Computed values

Formula	Symmetry	System	Functional	Remark	Result	experimental value
RuCa2O4	P2_1/c	Co as a dilute alloying solute	DFT-r2SCAN	it replaces Ru; with a chemical potential of -0.4 eV for the replaced atom	heat of solution from its element -0.86 eV	-
langbeinite-type Zr2Ba2Si3O12	-	-	r2SCAN shifted to the HSE06 gap	-	refractive index at long wavelengths 1.77; electronic permittivity 3.12; refractive index at 589 nm 1.79; Abbe number 49; onset of direct absorption at 1 per μm 6.31 eV; computed onset above band gap 0.17 eV	-
Th3P4-type La3Te4	-	-	r2SCAN+rVV10	-	highest mode slope 4.6 cm-1/GPa; highest mode Gruneisen parameter 2.00; least Gruneisen parameter of modes from 50 cm-1 0.9; bulk modulus 56 GPa	bulk modulus 50 GPa (experimental value quoted in Table 1)
GaPt2CaGe	P4/nmm	-	DFT-r2SCAN	-	states at the Fermi level per eV per atom of its element (Ca 3d) 0.38; states at the Fermi level per eV per atom of its element (Pt 5d) 0.26; states at the Fermi level per eV per atom of its element (Ga 4s) 0.072; states at the Fermi level per eV per atom of its element (Ga 4p) 0.40; states at the Fermi level per eV per atom of its element (Ge 4s) 0.061; states at the Fermi level per eV per atom of its element (Ge 4p) 0.41	-
Ag3SiS4	Pmn21	spin-orbit: if heavy	linear response in r2SCAN	-	electron-phonon coupling λ 0.83	-
ZnPd2	Pnma	-	r2SCAN with the coupling to phonons	-	Sommerfeld coefficient γ in r2SCAN, with any correction for spin-orbit coupling 1.82 mJ/(mol K²)	-
Y2MnBBi	Cmm2	-	r2SCAN+rVV10	-	volume 21.6 Å³ per atom	-
AuMg2	Pnma	-	DFT-r2SCAN	-	width of hyperbolic range 0.00 eV; mean interband ε2 from 800 to 2500 nm 41	-
ThLi2K2O4	C2/m	-	DFT-r2SCAN	-	volume 15.3 Å³ per atom	-
cubic ZrN(100) grown on hexagonal VP(10-10)	-	-	r2SCAN+rVV10	-	work of separation 2.25 J/m²; shortest distance across 2.62 Å; contact potential -2.80 eV	-
VCsOBrCl3	P1	(100) in-plane biaxial strain of -1%	DFT-PBEsol	-	lowest optical phonon at the zone centre (negative if imaginary) 41.85 cm⁻¹	-
VW3Se3Te5	P3m1	-	BEEF-vdW	-	density of states within about 0.4 eV of the Fermi level 0.163 states/eV per atom; spin polarisation near the Fermi level -24.18 %; largest spin moment on one atom 0.904 μB	-
Zr5Si3/Si(110) Schottky junction, with segregated B	-	-	r2SCAN with HSE06 band edges	this method failed its lab check	electron barrier 0.43 eV; hole barrier 0.69 eV	-
ZnCu2GeTe3S	Cm	T = 300 K	r2SCAN+rVV10	-	frequency below which heat is carried (50%) 35 cm-1; frequency below which heat is carried (90%) 71 cm-1	-
zircon-type YAsO4	I4_1/amd	As vacancy, Δμ at the growth limit of lowest defect ΔH_f	r2SCAN with HSE06 band edges	further charges may be stable	formation energy with Fermi level in mid gap 6.39 eV	-
PdLaF6	P-1	-	DFT-r2SCAN	-	electrons per atom (filled shells, La 5d) 0.8; band centre from the valence band top (filled shells, La 5d) -4.05 eV; electrons per atom (filled shells, La 4f) 0.2; band centre from the valence band top (filled shells, La 4f) -3.21 eV; electrons per atom (filled shells, Pd 4d) 7.9; band centre from the valence band top (filled shells, Pd 4d) -2.69 eV	-
Nb3Ta10	P-1	-	DFT-r2SCAN	-	states at Fermi level with spin-orbit coupling 1.27 per eV per atom; cohesive energy with spin-orbit coupling 7.25 eV/atom	-
ordered In0.4Al0.6N	R3m	P = 10 GPa	DFT-PBEsol	-	lowest optical phonon at the zone centre (negative if imaginary) 56.27 cm⁻¹	-
Li2B	P-3m1	-	DFT-r2SCAN	-	computed band gap 0.00 eV	-
In2MgS2Te2	C2	-	PBE0-1/3	-	bulk modulus 29 GPa	-
PbZn4S2Se3	R3m	-	DFT-PBEsol	-	volume 23.6 Å³ per atom	-
Y4GeAs3	Pm-3m	-	DFT-r2SCAN	-	wavelength (dip in reflectance) 490 nm; reflectance (dip in reflectance) 30 %	-
NiFeNb	Imma	-	DFT-r2SCAN	-	field gradient Vzz (Ni) 1.22 ×10²¹ V/m²; field gradient's asymmetry (Ni) 0.08; quadrupole coupling size (Ni) 4.77 MHz; highest NQR line (Ni) 2.39 MHz	-
W2HfO8	P-3m1	(0001) in-plane biaxial strain of -0.8%	HSE06+BSE	-	binding energy of the lowest direct exciton 1.348 eV; energy of the lowest bright exciton 4.071 eV; refractive index at 589 nm with excitons 1.982	-